Computed values

According to DFT-r2SCAN, CuGaAl [F-43m] has a logarithmic mean energy of the phonons that couple in r2SCAN of 19.7 meV and a product of λ and the phonons' mean square energy in r2SCAN of 184 meV².
At the DFT-PBEsol level, B3 ZnO (under biaxial strain of -0.75% in the (001) plane) shows a lowest optical phonon at the zone centre (negative if imaginary) of 384.6 cm⁻¹, a mean lattice thermal conductivity at 300 K of 52.97 W/(m K), a lattice thermal conductivity across the c axis at 300 K of 51.89 W/(m K), a lattice thermal conductivity along the c axis at 300 K of 55.12 W/(m K) and a mean lattice thermal conductivity at 300 K with a single isotope of each element of 59.44 W/(m K). When unstrained ZnO (P63mc) is measured, the thermal conductivity is 54 W/(m K) (single crystal, along c, 300 K). When unstrained ZnO (wurtzite, P63mc) is measured, the thermal conductivity is 0.54 W/(cm K), or 54 W/(m K) (300 K) and the thermal conductivity is 60 W/(m K) (in the basal plane).
At the PET-OMat-S (machine-learned potential) level, YGa2 [P6/mmm] shows a shear modulus (Hill average) of 48.98 GPa, a Young's modulus (Hill average) of 118.2 GPa, an elastic constant C11 of 162.3 GPa, an elastic constant C12 of 46.79 GPa, an elastic constant C13 of 40.82 GPa and an elastic constant C33 of 71.39 GPa.
According to DFT-PBEsol, half-Heusler TiPdGe (at a pressure of 5 GPa) has a lowest optical phonon at the zone centre (negative if imaginary) of 220.8 cm⁻¹, a mean lattice thermal conductivity at 300 K of 33.27 W/(m K) and a mean lattice thermal conductivity at 300 K with a single isotope of each element of 35.37 W/(m K).
At the DFT-r2SCAN level, Al substituting for Ge in a sheet of Sb2Ge3O9 (1 in 6) shows an electron affinity of 6.12 eV.
According to DFT-r2SCAN, PtGe2 [Pa-3] has a volume of 18.6 Å³/atom. In experiments on PtGe2 (Pnnm), the volume is 17.39 Å³/atom (diffraction).
According to DFT-r2SCAN, YMnPd [C2/m] has a largest atomic moment of 4.12 μB, a magnetisation of 0.00 T, a size of the spin polarisation at Fermi level of 0.0 % and a lead of parallel spins over the best other order of -12 meV per magnetic atom.
At the the Bethe-Salpeter equation (on r2SCAN's bands) level, ZrCl3 [C2/m] shows a binding energy of the lowest singlet exciton by the Bethe-Salpeter equation of 1.278 eV, a separation of the first bright exciton from the lowest singlet of 776 meV, a total oscillator strength of the first bright exciton of 0.35 per nm³, a best-polarised oscillator strength of the first bright exciton of 1.1 per nm³ and a height of the lowest singlet exciton above the lowest triplet of 472.1 meV.
According to GW (G0W0@PBE), γ-CuI has a theoretical smallest direct gap of 1.808 eV. As measured, CuI (F-43m) has a band gap of 3.06 eV (sphalerite, 298 K).
At the DFT-r2SCAN level, Sr2AgZn2P3 [P63/mmc] shows an energy of formation of -0.83 eV/atom.
According to DFT-r2SCAN, rock-salt PbSe [Fm-3m] has a volume of 29.5 Å³/atom. When it is measured, the volume is 28.71 Å³/atom (diffraction).
At the SevenNet-0 (machine-learned potential) level, BaPb2As2O8 [P1] shows an energy of mixing from Pb3As2O8 and Ba3As2O8 in the C2 structure of 3.88 meV/atom.
According to HSE06@PBE, ordered MoSe0.25Te1.75 [Pm] ((001) plane strained biaxially by +3%, remaining dimensions unchanged) has a theoretical smallest direct gap of 1.164 eV.
At the r2SCAN+rVV10 level, Heusler Ba2HgPb shows a density of 7.62 g/cm³, an energy above competing phases of -44 meV/atom, a cohesive energy of 2.82 eV/atom and a states at Fermi level of 0.04 per eV per atom.
At the DFT-PBEsol level, Nb8MoC8 [P-31m] (wavelength: 633, thickness: 10) shows a least plasma energy over polarisations of 3.61 eV, a ratio of the second-greatest to the greatest of the three principal plasma energies of 0.87, a reflectance at 633 nm of 59 %, a plasmonic quality −ε1/ε2 at 633 nm of 0.23, a lightness L* of 79 and a redness a* of 1.
According to DFT-r2SCAN, Rh2CuPb [Fm-3m] has a theoretical band gap of 0.00 eV.
At the r2SCAN+D3(BJ) level, a 2D sheet of ordered Hf0.5Zr0.5S2 [C2/m] (2L) shows a cleavage energy of 0.35 J/m2.
At the r2SCAN+U level, Rb9Ni8O17 [Cm] (remark: the magnetic order is undecided) shows a largest atomic moment of 0.82 μB, a magnetisation of 0.14 T and a size of the spin polarisation at Fermi level of 100 %.
According to DFT-PBEsol, 3R-ScCuO2 (remark: doubtful) has a hole mass (harmonic mean over directions) of 0.901 m_e.
According to r2SCAN+U, with Eu²⁺ and U = 5 eV, EuSi(BO3)2 [R-3] has a position of the lowest empty 4f level by r2SCAN+U of 13.3 eV and a position of the highest filled 4f level by r2SCAN+U of 2.7 eV.
At the r2SCAN+rVV10, from the optical spectrum level, InTa2Se4 [Imm2] shows a plasma energy of the free electrons of 2.17 eV.
At the r2SCAN+rVV10 level, NaLaTe2 [R-3m] shows a volume of 34.3 Å³/atom.
According to r2SCAN+rVV10 with independent particles and HSE06's gap, NaCuCO3 [Ibca] has an electronic permittivity by independent particles of 3.58, a Abbe number of 15.8, a spread of the onset of absorption between polarisations of 1.33 eV and an absorption coefficient at 589 nm of 0.00 per μm.
According to r2SCAN+U, Ni2Ga2O5 [C2/m] has a volume of 10.0 Å³/atom.